First-principles data

Calculations on Ba2PdH4 in I4/mmm with DFT-PBEsol yield a V/N of 16.9 Å3/atom.

With r²SCAN+rVV10, we obtain for K2ZnGeBr6 in R3 a basal-plane hole effective mass of 5.0 m0 and a c-axis hole effective mass of 1.5 m0.

With r²SCAN with HSE06 band edges, we obtain for a H-site vacancy in SrMgNiH4 in P2_13 (site 4a at 0.93 0.93 0.93) (remark: further charges may be stable) a (+1/0) defect level above the top of the valence band of 1.25 eV, a (+1/0) defect level below the bottom of the conduction band of 1.55 eV, a (0/-1) defect level above the top of the valence band of 2.06 eV and a (0/-1) defect level below the bottom of the conduction band of 0.74 eV.

Calculations on YScRh in P2_1/m with DFT-r2SCAN yield an unscreened intraband plasma energy of 2.91 eV, a smallest eigenvalue of the unscreened plasma frequency tensor of 2.46 eV, a lowest plasmon energy of 11.35 eV, a negative of the ratio of the real to the imaginary part of the permittivity at 633 nm of 0.13, a solar energy absorption of an opaque layer of 48 % and a visible transmittance T_vis at a film thickness of 10 nm of 33 %.

Calculations on Cu2C4N2H3SCl in P-1 with r²SCAN+rVV10 yield a minimum carbon–hydrogen bond distance d_min of 1.08 Å, a minimum carbon–nitrogen bond distance d_min of 1.34 Å, a minimum carbon–sulfur bond distance d_min of 1.74 Å, a minimum copper–nitrogen bond distance d_min of 1.94 Å and a minimum copper–chlorine bond distance d_min of 2.48 Å.

Calculations on Y2AuAl2 in C2/m with DFT-r2SCAN yield a Bader partial charge averaged over Y sites of 1.60 e, a Bader partial charge averaged over Au sites of -2.81 e and a Bader partial charge averaged over Al sites of -0.19 e.

With r²SCAN+rVV10, we obtain for C30H24CoN8O10 in P-1 a ΔHf of -0.26 eV per atom.

With WC, we obtain for BaLaAg2Sb2 in P-3m1 a calculated bandgap energy of 0.00 eV.

Calculations on La7GaBi2N2 in I4/mmm with r²SCAN+rVV10 (remark: metallic, and in good metals electrons carry most of the heat) yield a Pugh's ratio B/G of 1.95, a longitudinal wave velocity of 3.81 km/s, a transverse elastic wave velocity vt of 2.10 km/s, an average elastic wave velocity vm of 2.34 km/s, a Debye characteristic temperature of 230 K and a minimum lattice thermal conductivity κ_min of 0.48 W/m·K.

With r²SCAN+U+rVV10, we obtain for K2AgMnBr5 in Cmc2_1 an energy above the convex hull of 25 meV atom⁻¹ and a mass per unit volume of 4.08 g/cm³.

Measurements on undoped BaSi2 (Pnma) find a band gap of 1.24 eV (diffuse reflectance). Calculations on Re substituting for Si in SrSi2-type BaSi2 (1 in 16) with vdW-DF2 (remark: doubtful: the moment doesn't fit the electron count, so bands are partly filled on this k-mesh) yield a calculated width of the largest electronic gap close to EF of 0.253 eV and a calculated occupied-unoccupied gap of 0.000 eV.

Calculations on a Fm-3m LiI(100)/Pm-3m SrTiO3(100) stack with r²SCAN+rVV10 yield a work of separation W_sep of 0.704 J m⁻², a minimum atom–atom distance between film and substrate of 2.04 Å and an interfacial dipole energy of 0.822 eV.

With DFT-r2SCAN, we obtain for ScHfZrAl in Pmmm a lightness (L*) of 82, an a* (CIELAB colour) of 2, a b* of 4 and a CIE 1976 a,b chroma of 5.

With HSE06 + spin-orbit coupling, we obtain for mobile holes (h⁺) in Cu2SiTe2Se in Cmc2_1 an absolute Seebeck coefficient S(T = 300 K) at doping level N = 1e+18 cm⁻³ of 535 μV/K, an absolute Seebeck coefficient S(T = 300 K) at doping level N = 1e+19 cm⁻³ of 342 μV/K, an absolute Seebeck coefficient S(T = 300 K) at doping level N = 1e+20 cm⁻³ of 176 μV/K and an absolute Seebeck coefficient S(T = 300 K) at doping level N = 1e+21 cm⁻³ of 49 μV/K.

With r²SCAN with HSE06 band edges, we obtain for Zr substituting for Y in YBiO3 in Pnma (in the growth that favours it most) a defect formation energy with EF halfway between the VBM and CBM of 0.86 eV.

Calculations on Pd12Au3Al in P4/mmm with DFT-r2SCAN yield a plasma energy ħω_p of 5.12 eV, a square root of the mean-square Fermi velocity of 3.82 ×10⁵ m/s, an interconnect figure of merit ρλ of 8.97 ×10⁻¹⁶ Ω m², a minimum unscreened plasma frequency of 4.88 eV, a largest principal value of ωp of 5.23 eV and a ρλ product along the best axis of 8.76 ×10⁻¹⁶ Ω m².

With r²SCAN+rVV10, we obtain for Zr0.67Ti0.25Ta0.08O2.04 glass (remark: a learned potential made the glass) an average Born dynamical charge of oxygen of -2.60 e, an average Born dynamical charge of tantalum of 6.05 e, an average Born dynamical charge of titanium of 5.03 e and an average Born dynamical charge of zirconium of 5.33 e.

In the lab, bulk Lu2O3 (Ia-3) shows a band gap of 5.5 eV (optical edge). With HISS, we obtain for a Lu2O3(0001) slab in R-3c (7.4 Å film) a calculated smallest valence-to-conduction band gap at the same k-point of 4.341 eV.

Calculations on YIrC in P4_2/mmc with DFT-r2SCAN yield a plasma energy ħω_p of 4.89 eV, a square root of the mean-square Fermi velocity of 6.22 ×10⁵ m/s, an interconnect figure of merit ρλ of 14.1 ×10⁻¹⁶ Ω m², a minimum unscreened plasma frequency of 2.84 eV, a largest principal value of ωp of 5.65 eV and a ρλ product along the best axis of 11.2 ×10⁻¹⁶ Ω m².

With DFT-r2SCAN, we obtain for Ba2AlSn2 in C2/m a DOS at the Fermi level of 0.45 per eV per atom.

With DFT-r2SCAN, we obtain for CsMo3S3 in P6_3/m a visible transmittance T_vis at a film thickness of 10 nm of 51 %, a hyperbolic window width of 0.48 eV and a mean interband ε″ (800–2500 nm) of 0.10.

With r²SCAN+U, we obtain for TlFe3(SO4)2(OH)6 in R-3m a minimum hydrogen–oxygen bond distance d_min of 0.97 Å, a minimum sulfur–oxygen bond distance d_min of 1.46 Å, a minimum iron–oxygen bond distance d_min of 2.00 Å and a minimum thallium–oxygen bond distance d_min of 2.92 Å.

With r²SCAN+rVV10 with HSE06 band edges, we obtain for As substituting for Cr in CrO3 in Ama2 a ZPL (h⁺ capture at q = -1) of 2.04 eV, a lattice relaxation energy for hole capture by the -1 charge state of 0.62 eV, an average phonon energy for hole capture in charge state -1 of 62 meV, a classical activation energy for non-radiative capture of a hole by the defect with charge -1 of 0.81 eV, a peak emission energy Eem for hole capture at charge -1 (if radiative) of 1.42 eV and a luminescence band width at 300 K for capture of a hole by the defect with charge -1 of 0.51 eV.

Calculations on Ti5Sb3 in P6_3/mcm with DFT-r2SCAN yield a magnon bandwidth W of 194 meV.

With DFT-r2SCAN, we obtain for PNSe in P3_2 a lowest Γ-point phonon frequency excluding acoustic modes (imaginary reported as negative) of 61.95 cm-1, a mean electronic dielectric constant ε∞ of 6.499, a zero-frequency electronic refractive index (directional average) of 2.549 and a birefringence (ne − no) of -0.018.

Calculations on Ti6MnAs2 in P-62m with DFT-r2SCAN yield a Bader partial charge averaged over Ti sites of 1.01 e, a Bader partial charge averaged over Mn sites of -2.24 e and a Bader partial charge averaged over As sites of -1.92 e.

With DFT-r2SCAN, we obtain for Ca3La2PuN6 in C2/m an electron effective mass of 8.30 m0.

Calculations on ZrVO4 in P2/c (at 300 K) with r²SCAN+U yield a cubic-to-harmonic force ratio in percent at classical thermal displacements of 13, a percent 4-phonon contribution to τ⁻¹ of heat-carrying phonons of 4 and an off-diagonal contribution to lattice thermal conductivity in percent of 6.

With DFT-r2SCAN, we obtain for Sc3Ag2Zn in P4/mmm an EFG Vzz (Ag) of -0.70 ×10²¹ V/m², a η of the EFG at Ag of 0.00, an EFG Vzz (Zn) of 0.27 ×10²¹ V/m², a η of the EFG at Zn of 0.00, an absolute value of the nuclear quadrupole coupling constant of zinc of 0.797 MHz and a max. NQR freq. (Zn) of 0.239 MHz.

With WC, we obtain for AlSiP in P3m1 (-4.5% uniaxial strain along [0001]) a calculated smallest valence-to-conduction band gap at the same k-point of 1.240 eV.

With DFT-r2SCAN, we obtain for Rh4Si5 in P21/m a Bader partial charge averaged over Rh sites of -1.02 e and a Bader partial charge averaged over Si sites of 0.81 e.

Calculations on a nanosheet of ReSeTe in P-1 (1 layer) with r²SCAN+D3(BJ) yield a ΔHf of -0.21 eV per atom.